compound  symmetry  system  theory  remark  result  experimental value
Sc4Pt2Ga  R-3m  -  r2SCAN  -  energy above the ground-state hull 53 meV/atom; E_coh per atom 5.32 eV/atom; density of states at the Fermi level 0.62 per eV per atom; band value of the electronic specific heat coefficient 10.15 mJ/(mol K²); crystallographic density Dx 7.67 g/cm^3; spin-orbit-corrected formation energy per atom -0.987 eV/atom  -
BiLiSe₂  Fd3̄m, cubic  element: Li  a learned potential, harmonic, on a structure that the potential relaxed and DFT didn't  -  first phononic band gap edge ratio from a machine-learned interatomic potential (upper/lower, 1 when there is no gap) 1.08; MLIP zero-point energy E_ZPE 23.1 meV/atom; MLIP vibrational entropy S_vib at 298 K 166.8 J/(mol K); MLIP-predicted mean lithium phonon frequency 201 1/cm; single-axis rms vibrational amplitude of lithium at 298 K with a machine learning interatomic potential 0.190 angstrom  -
Sc8CAs3Se4  R-3m  -  r2SCAN  -  energy above the ground-state hull 31 meV/atom; E_coh per atom 5.30 eV/atom; density of states at the Fermi level 0.39 per eV per atom; band value of the electronic specific heat coefficient 14.7 mJ/(mol K²); crystallographic density Dx 4.85 g/cm^3  -
AlMo₄GeC₂  P6̄m2, hexagonal  -  r2SCAN  -  energy above the ground-state hull 96 meV/atom; E_coh per atom 5.76 eV/atom; density of states at the Fermi level 0.53 per eV per atom; band value of the electronic specific heat coefficient 9.92 mJ/(mol K²); crystallographic density Dx 7.94 g/cm^3  -
Ga₂Fe₂S₅  P6₃/mmc, hexagonal  -  PBEsol+DMFT  -  electronic specific heat coefficient Cel/T 30.105 mJ/(mol K²)  -
Fe₆Ta₂B  I4/mmm, tetragonal  -  r2SCAN  -  energy above the ground-state hull 304 meV/atom; E_coh per atom 5.49 eV/atom; density of states at the Fermi level 0.72 per eV per atom; band value of the electronic specific heat coefficient 15.21 mJ/(mol K²); crystallographic density Dx 10.98 g/cm^3; spin-orbit-corrected formation energy per atom 0.073 eV/atom  -
RhP₂  Pnnm, orthorhombic  -  r2SCAN  -  energy above the ground-state hull 62 meV/atom; E_coh per atom 4.75 eV/atom; density of states at the Fermi level 0.29 per eV per atom; band value of the electronic specific heat coefficient 2.04 mJ/(mol K²); crystallographic density Dx 5.98 g/cm^3  RhP2 (arsenopyrite, P21/c): density = 6.053 g/cm³ (298 K)
Al₅Ti₂  C2/m, monoclinic  -  PBEsol+DMFT  -  electronic specific heat coefficient Cel/T 13.286 mJ/(mol K²)  -
orthorhombic NiGe  Pnma  -  PBEsol+DMFT  -  electronic specific heat coefficient Cel/T 1.418 mJ/(mol K²)  -
PdTe₂  P3̄m1, trigonal  shear strain of +1.5% between the [0001] and [11̄00] directions  PBEsol+DMFT  -  electronic specific heat coefficient Cel/T 3.531 mJ/(mol K²)  PdTe2 (P-3m1): Sommerfeld coefficient = 6 mJ/(mol K²) (from 0.4 to 3 K, from the normal state's heat capacity, on a single crystal)
SnBaSb₂S₆  C2/c, monoclinic  -  PET-MAD, harmonic, at constant volume, on a structure that the potential relaxed and DFT didn't  -  harmonic vibrational heat capacity at T = 298 K using a machine-learning force field (MLFF) 231 J/(mol K)  -
CuNi₄Sc  F4̄3m, cubic  -  PBEsol+DMFT  -  electronic specific heat coefficient Cel/T 30.468 mJ/(mol K²)  -
MnHf₅Sb₂  I4/mcm, tetragonal  -  PBEsol+DMFT  -  electronic specific heat coefficient Cel/T 23.024 mJ/(mol K²)  -
MgRb₆S₄  P6₃mc, hexagonal  -  r2SCAN+rVV10  -  vib. entropy (50 K) 82 J/(mol K); vib. entropy (100 K) 199 J/(mol K); vib. entropy (200 K) 359 J/(mol K); vib. entropy (298 K) 462 J/(mol K); vib. entropy (600 K) 649 J/(mol K); vib. entropy (1000 K) 789 J/(mol K)  -
Pd₆Y₂As₃  P6̄2m, hexagonal  -  r2SCAN  -  energy above the ground-state hull 47 meV/atom; E_coh per atom 4.61 eV/atom; density of states at the Fermi level 0.38 per eV per atom; band value of the electronic specific heat coefficient 9.8 mJ/(mol K²); crystallographic density Dx 8.60 g/cm^3  -
phosphorus-tellurium-sulfur glass (15 at.% P, 50 at.% Te and 35 at.% S)  -  -  r2SCAN+rVV10  a learned potential made the glass  vibrational entropy at 300 K 4.86 k_B per atom; zero-point energy 32.4 meV/atom  -